DFT results

InSeF in C2/m | r²SCAN + spin-orbit coupling | bandgap (r2SCAN, SOC included): 1.40 eV
ordered LiGaTe$_{1.5}$Se$_{0.5}$ in #5 | r²SCAN + spin-orbit coupling | bandgap (r2SCAN, SOC included): 2.01 eV
ordered Rb$_{0.5}$K$_{1.5}$CdSn in #6 | r²SCAN + spin-orbit coupling | bandgap (r2SCAN, SOC included): 0.22 eV
Sr3V2O8 in R-3m | r²SCAN + spin-orbit coupling | bandgap (r2SCAN, SOC included): 4.09 eV [experiment: band gap = 3.45 eV (powder, 295 K, UV-visible diffuse reflectance)]
FrBH$_4$ in #216 | r²SCAN + spin-orbit coupling | bandgap (r2SCAN, SOC included): 5.91 eV
MgScAlS$_4$ in #74 | r²SCAN + spin-orbit coupling | bandgap (r2SCAN, SOC included): 1.45 eV
C9H9N5O3 in Cc | r²SCAN + spin-orbit coupling | bandgap (r2SCAN, SOC included): 2.45 eV
Ba$_2$Ga$_3$Te$_6$O$_{16}$F$_5$ in #127 | r²SCAN + spin-orbit coupling | bandgap (r2SCAN, SOC included): 3.92 eV
Na$_2$Li$_2$CeO$_4$ in #12 | r²SCAN + spin-orbit coupling | bandgap (r2SCAN, SOC included): 2.55 eV